Calculated properties

| Formula | Space group | Method | Result | experiment |
|---|---|---|---|---|
| K2Zn3ScF12 | R-3m | r²SCAN | imaginary part of the interband dielectric function at 3 eV 0.14; imaginary part of the interband dielectric function at 5 eV 0.06 | - |
| double perovskite Ba2SmSbO6 | - | r2SCAN+rVV10 | mean atomic volume 15 Å³/atom | volume 15.37 Å³/atom (diffraction) |
| CsSrI3 | Pnma | diffusion Monte Carlo on cohesion (with LDA's fixed nodes) | cohesive energy E_coh from diffusion quantum Monte Carlo 3.27 eV/atom | - |
| TaCuAl | I4mm | r²SCAN | basal-plane resistivity scaling figure of merit (ρ0λ) 9.517 10⁻¹⁶ Ω m²; ρ × λ parallel to the c axis 38.68 10⁻¹⁶ Ω m² | - |